First-principles data

SrAg₅ in F4̄3m (at p = 2 GPa) was studied in PET-OMat-S (machine-learned potential), where its volume equals 20.8 Å³ per atom. In experiments on SrAg5 (P6/mmm) at ambient pressure, the volume is 21.29 Å³/atom (diffraction).
Within TPSS, AlCu in Cmcm is found to have a volume of 13.5 Å³ per atom. In experiments on AlCu (C2/m), the volume is 14.03 Å³/atom (diffraction).
Within r2SCAN+D4, In₇P₆Sb in R3m is found to have a calculated band gap of 0.00 eV.
Within r2SCAN+rVV10, C10H11NO4S in P-1 is found to have an energy above hull of 304 meV/atom, a cohesive energy of 4.75 eV/atom and a density of 1.51 g/cm³.